Computed values

Within MACE-MPA-0 (machine-learned potential), Ag [Fm-3m] (+3% shear strain between [001] and [110]) is found to have an energy relative to the unstrained cell of 2.072 meV/atom and a shear stress of 1.228 GPa.
A (100) film of TiSe (about 10 Å thick, with S for the outermost Se) was studied in DFT-HSE06 (remark: doubtful: this k-mesh is coarse for a metal), where its work function equals 4.70 eV.
Within rSCAN, body-centered cubic Li is found to have a volume of 21.3 Å³ per atom. When Li (Im-3m) is measured, the volume is 21.61 Å³/atom (293 K, diffraction).
LaP3O9 [C2/c] was studied in DFT-r2SCAN, where its density equals 3.43 g/cm³, its energy above competing phases equals -7 meV/atom and its cohesive energy equals 5.78 eV/atom. Experiment gives LaP3O9 (amorphous) a density of 3.26 g/cm³ (melt-quenched glass).
Within r2SCAN+U, Ca2NiWO6 [P21/c] is found to have a density of 6.05 g/cm³ and an energy above competing phases of -7 meV/atom.
Within r2SCAN, of the electrons alone, at long wavelengths, Y2ZrO5 [P21/c, monoclinic] is found to have a refractive index of 2.052 and a birefringence of 0.085.
BeAl3 [Pm-3m, cubic] was studied in r2SCAN with the coupling to phonons, where its Sommerfeld coefficient γ in r2SCAN equals 5.47 mJ/(mol K²).
Within DFT-PBE, rock-salt PbSe (pressure: 8 GPa) is found to have a shear modulus (Hill average) of 34.18 GPa, a Young's modulus (Hill average) of 89.78 GPa, an elastic constant C11 of 203.9 GPa, an elastic constant C12 of 18.38 GPa, an elastic constant C44 of 14.84 GPa and a Poisson's ratio (Hill average) of 0.314. When PbSe (Fm-3m) at ambient pressure is measured, the Young's modulus is 65.2 GPa (300 K, from measured sound speeds, ultrasonic pulse-echo), the C11 is 124 GPa (300 K) and the Poisson's ratio is 0.29 (300 K, from measured sound speeds, ultrasonic pulse-echo). When PbSe (clausthalite, Fm-3m) at ambient pressure is measured, the shear modulus is 25.9 GPa. When PbSe (rock salt, Fm-3m) at ambient pressure is measured, the C12 is 19.8 GPa (195.8 K) and the C44 is 15.9 GPa (298 K).
Within DFT-r2SCAN, TlTiB2O5F [Cc, monoclinic] is found to have a volume of 13.3 Å³ per atom.
The (0001) face of Cu3Sn [P63/mmc, hexagonal] (d_slab = 4.3 Å) was studied in DFT-PBE, where its mean distance to the nearest neighbour equals 2.626 Å, its distance between the film's outermost nuclei equals 2.515 Å and its shortest distance between two atoms equals 2.564 Å.
β-ZrNCl was studied in a calculation of effective masses (r2SCAN on HSE06+D3's structure, without spin-orbit coupling), where its electron mass in the lightest direction equals 0.53 mₑ, its density-of-states mass of the electrons equals 2.95 mₑ, its electrons' distance to the next band at their edge equals 1.16 eV, its electrons' least distance to the next band, among the states near their edge equals 1.12 eV, its mean hole mass equals 1.01 mₑ and its hole mass in the lightest direction equals 0.92 mₑ.
Within r2SCAN+rVV10, Cu2PdBr4 [P4/mcc, tetragonal] is found to have a density of 5.48 g/cm³, an energy above competing phases of 49 meV/atom and a cohesive energy of 3.00 eV/atom.
Pa3UN6 [P3m1, trigonal] was studied in DFT-PBE, where its density equals 11.77 g/cm³, its energy above competing phases equals 65 meV/atom, its cohesive energy equals 7.44 eV/atom and its states at Fermi level equals 1.04 per eV per atom.
Within DFT-r2SCAN, PdH [P63mc] is found to have a density of 9.97 g/cm³, a cohesive energy of 3.27 eV/atom and a states at Fermi level of 0.231 per eV per atom. As measured, PdH (Fm-3m) has a cohesive energy of 3.29 eV per atom.
C49 HfSi2 [Cmcm, orthorhombic] was studied in DFT-PBE, where its energy of formation equals -0.56 eV per atom.
Zn4SI6 [R3, rhombohedral] was studied in r2SCAN+rVV10, where its density equals 5.01 g/cm³, its energy above competing phases equals 21 meV/atom and its cohesive energy equals 2.39 eV/atom.